First-principles data

- Zn3Cu2Mg4 in C2/m: r²SCAN E_f -0.08 eV atom⁻¹
- Mg3CdO4 in R-3m: HSE06 (remark: doubtful: it includes the strain energy of another functional's geometry) E_f -2.35 eV atom⁻¹
- beta-As2Te3 in R-3m: r²SCAN+D4 E_f 0.02 eV atom⁻¹; vs lab value: As2Te3 (C2/m): formation enthalpy -9 kcal/mol (298 K)
- RhRuSi2 in Cm: r²SCAN E_f -0.67 eV atom⁻¹
- PtPd2Co2Fe in Cmmm: r²SCAN E_f -0.10 eV atom⁻¹
- In2SSe2 in I41md: r²SCAN+rVV10 E_f -0.65 eV atom⁻¹
- Ca14Si19 in R-3c: r²SCAN E_f -0.53 eV atom⁻¹; vs lab value: formation enthalpy -1465 kJ/mol (powder, 298 K, Knudsen effusion mass spectrometry and microbalance)
- NbVRu3Ge2 in R3m, 1 + 1 superlattice: vdW-DF2 (remark: doubtful: it includes the strain energy of another functional's geometry) E_f -0.15 eV atom⁻¹
- Ni12FeAs3 in P4/mmm: r²SCAN E_f -0.12 eV atom⁻¹
- Ca2PtCu in Amm2: r²SCAN E_f -0.61 eV atom⁻¹
- Sr3In2P4O16 in P21/c: r²SCAN E_f -2.73 eV atom⁻¹
- Al3InSnO8 in Cm: r²SCAN E_f -2.63 eV atom⁻¹